| crystal | symmetry | theory | bulk modulus [GPa] | expt. |
|---|---|---|---|---|
| PrAsTe | Pnma, No. 62 | r2SCAN | 64 | - |
| Ba4P2S | I-42d | r2SCAN | 34 | - |
| Ir2B3 | P63/mmc | r2SCAN | 301 | - |
| Ti3CN2 | C2/m | r2SCAN | 285 | - |
| calcite-type zinc carbonate | - | BLYP | 105 | bulk modulus 124 GPa (compression equation of state) |
| Ba2Ru2Si2C | C2/m, No. 12 | r2SCAN | 64 | - |
| CdZn6Se7 | R3m | PBEsol | 62 | - |
| SrPdZnSb2 | P4/nmm | r2SCAN | 66 | - |